Measured properties

| composition | unit-cell volume, measured |
|---|---|
| Cs2TiAg2S4 (P42/mcm, Z = 2, 153 K, X-ray diffraction) | 492.3 Å³, or 27.35 Å³ per atom |